Q: What does r2SCAN give for Cu2ZnGeSe2S2 in C2?
A: The enthalpy of formation is -0.49 eV atom⁻¹.

Task: estimate the r²SCAN+U result for V<sub>4</sub>O<sub>7</sub> in P-1, no. 2.
Answer: enthalpy of formation -2.51 eV atom⁻¹
Measurements on it find a formation enthalpy of -2657 kJ/mol (298 K).

Task: estimate the r²SCAN+rVV10 result for La3Nb8O24 in C2/m.
Answer: enthalpy of formation -3.18 eV atom⁻¹

Q: What does MS-PBEl give for ordered ScSe<sub>0.5</sub>S<sub>0.5</sub> in R3m, no. 160?
A: The enthalpy of formation is -1.76 eV atom⁻¹.

Task: estimate the r²SCAN+rVV10 result for SbTeI in C2/m, no. 12.
Answer: enthalpy of formation -0.26 eV atom⁻¹
Measurements on it find a formation enthalpy of -55.9 kJ/mol, or -0.193 eV per atom (at 298 K, by electromotive force measurements).

Task: estimate the r²SCAN+rVV10 result for La<sub>3</sub>GeTe<sub>2</sub> in Immm, no. 71.
Answer: enthalpy of formation -1.64 eV atom⁻¹

Task: estimate the r2SCAN result for ScZr<sub>2</sub>In<sub>3</sub> in Cmmm, no. 65.
Answer: enthalpy of formation -0.47 eV atom⁻¹

Q: What does HSE06 give for Pb<sub>3</sub>Si<sub>5</sub>C<sub>6</sub>Ge<sub>2</sub> in P3m1, no. 156 (remark: doubtful: it includes the strain energy of another functional's geometry)?
A: The enthalpy of formation is 0.60 eV atom⁻¹.

Task: estimate the r2SCAN result for La<sub>2</sub>Cu<sub>4</sub>Zn<sub>3</sub>In in P-4m2, no. 115.
Answer: enthalpy of formation -0.27 eV atom⁻¹

Task: estimate the PBEsol+D3 result for Ga<sub>4</sub>P<sub>3</sub>Bi in P-43m, no. 215.
Answer: enthalpy of formation -0.20 eV atom⁻¹

Q: What does LDA give for SrMg<sub>2</sub>O<sub>3</sub> in Immm, no. 71?
A: The enthalpy of formation is -3.00 eV atom⁻¹.

Task: estimate the WC result for Al4PAs3 in Amm2.
Answer: enthalpy of formation -0.49 eV atom⁻¹

Q: What does r2SCAN give for NiAs-type TiAs in P63/mmc?
A: The enthalpy of formation is -1.05 eV atom⁻¹.

Q: What does r2SCAN give for Sc<sub>4</sub>AuSbO in Cmcm, no. 63?
A: The enthalpy of formation is -1.53 eV atom⁻¹.

Q: What does r²SCAN+rVV10 give for K<sub>2</sub>HgNpCl<sub>6</sub> in R3, no. 146?
A: The enthalpy of formation is -1.99 eV atom⁻¹.

Q: What does PBEsol give for ScAgS2 in P-421m?
A: The enthalpy of formation is -1.25 eV atom⁻¹.